formula  space group  system  functional  remark  result  observed
CuAu-type In0.5Ga0.5As  -  silicon substituting for indium next to silicon substituting for indium, an ordered alloy  HSE  -  binding energy of the complex (Fermi level at the valence band maximum, positive = bound) -0.30 eV; binding energy of the complex (Fermi level in the middle of the gap, positive = bound) -0.30 eV; binding energy of the complex (Fermi level at the conduction band minimum, positive = bound) -0.30 eV; binding energy of the complex (neutral defects, positive = bound) -0.30 eV  -
hexagonal lithium niobite (0001)/rhombohedral aluminum fluoride (10-11)  -  -  r2SCAN+rVV10 with HSE06 band edges  -  valence band offset (LiNbO2 relative to AlF3) 9.36 eV; conduction band offset (LiNbO2 relative to AlF3) 0.98 eV  -
hexagonal La2O3  P-3m1  Si on La's site next to Si on La's site  HSE  the host may rearrange around Si_La–Si_La(-2)  binding energy of the complex (Fermi level at the conduction band minimum, positive = bound) 0.88 eV  -
ScO  Fm-3m  -  r²SCAN  -  shear modulus μ 109 GPa; modulus of elasticity in tension 276 GPa  -
Ca4Pt2Ag  R-3m  -  r²SCAN  -  ε2^inter(3 eV) 6.1; ε2^inter(5 eV) 4.8  -
TiO2-II(110) surface  -  top layer O, then Ti, from the bulk band edges  HSE  -  surface electron affinity (EA) 4.2 eV  TiO2 (phase not stated): surface electron affinity 4.8 eV (single crystal, (110) face, derived from measured work function minus bulk Fermi level depth, UPS and conductivity)
D019 Ni3In  -  at 600 K  r²SCAN  metallic, and in good metals electrons carry most of the heat; the lattice part leaves out scattering by electrons, so may be too high  phonon thermal conductivity 2.5 W m⁻¹ K⁻¹; isotope-pure lattice thermal conductivity (LTC) 2.6 W m⁻¹ K⁻¹; lattice thermal conductivity at a crystallite size of 100 nm 2.2 W m⁻¹ K⁻¹; lattice contribution to the thermal diffusivity 0.79 mm²/s; heat capacity at constant volume (Cv) 3.21 MJ/(m³ K); heat-capacity-weighted anharmonic phonon linewidth as a percentage of frequency 3.8  -
Ca4NBiSe  Cmcm  tin substituting for bismuth, 1 in 4  DFT-LDA  doubtful  total spin magnetic moment of the cell 0.007 Bohr magnetons; maximum site-projected spin moment 0.001 Bohr magnetons  -
Zr2CoNiSi2  R-3m  -  PET-OMat-S (machine-learned potential)  without LO-TO splitting  top zone-centre optical mode 331 cm⁻¹  -
Nb2Mn3Pt  R-3m  -  r2SCAN+SOC  -  magnetocrystalline anisotropy K 2.91 MJ/m³; magnetocrystalline anisotropy energy 0.56 meV per magnetic atom  -
AgCuIn2S4  I-42m  +1.12% shear strain between [001] and [110]  r²SCAN  -  photon energy at which the absorption coefficient reaches 10 μm⁻¹ 1.959 eV; optical reflectivity at a wavelength of 589 nm 24.36 %; refractive index at 589 nm 2.802; extinction coefficient k at 589 nm 0.602; refractive index at 193 nm 2.316; extinction coefficient k at 193 nm 1.665  -
MgTi4(PO4)6  R-3  -  r²SCAN  -  hole eff. mass (ab plane) 1.5 m₀; c-axis hole effective mass 20 m₀  -
AmSn3I8  P3m1  -  r2SCAN+rVV10  -  energy above the hull (EAH) 8 meV atom⁻¹; atomisation energy per atom 2.85 eV/atom; mass density 5.44 g/cm³; E_form (SOC) -0.760 eV/atom  -
CdTl2GePo4  I-42m  -  r2SCAN+rVV10  -  cell volume per atom 33 A^3/atom  -
NbSiAs  P4/nmm  -  r²SCAN  -  cell volume per atom 16 A^3/atom  volume 16.04 Å³/atom (diffraction)
La2Pd3Ga4Al  P-4m2  -  r²SCAN  -  Bader volume averaged over La sites 22.1 Å3; Bader volume averaged over Pd sites 22.4 Å3; Bader volume averaged over Ga sites 18.4 Å3; Bader volume averaged over Al sites 12.7 Å3  -